Calculated properties

Within HSE, the neutral point defect Pb_Se (site 3 of 3) in orthorhombic Pb₃Se₄Sn in Pmn2₁ (32-atom cell) is found to have a theoretical energy gap between occupied and unoccupied states of 0.000 eV.

Within r²SCAN, cubic F₃Sc in Pm3̄m (remark: without LO-TO splitting) is found to have an ω_max(Γ) of 468 cm-1. As measured, it has a highest zone-centre phonon of 520 cm⁻¹ (powder, infrared absorption band).

Within r2SCAN+U, tetragonal F₆LiNiTl in P4₂nm is found to have an energy above the convex hull of 27 meV atom⁻¹, a crystal density of 5.75 g cm⁻³ and a formation energy with SOC of -2.356 eV atom⁻¹.

Within r2SCAN+rVV10 shifted to the HSE06 gap, rhombohedral LaNa₄Np₃Se₈ in R3̄m is found to have a refractive index perpendicular to the c axis at 589 nm of 3.24 and a refractive index along the c axis at 589 nm of 2.44.

Within r2SCAN+rVV10, C13H13ClN2O3 in P21 is found to have an energy above the convex hull of 201 meV atom⁻¹, an E_coh per atom of 4.97 eV atom⁻¹ and a crystal density of 1.51 g cm⁻³.

CuAuSiTe3 in P21 was studied in r²SCAN, where its magnetization M equals 0.00 μB/atom.

tetragonal NbNiTi₄ in P4/mmm was studied in r²SCAN, where its ⟨q_Bader⟩(Nb) equals -0.75 e and its ⟨q_Bader⟩(Ni) equals -1.41 e.

Within r²SCAN, rhombohedral AlC₃Ti₅V in R3m (+1% uniaxial strain along [0001]) is found to have a magnetization M of 0.10 μB/atom.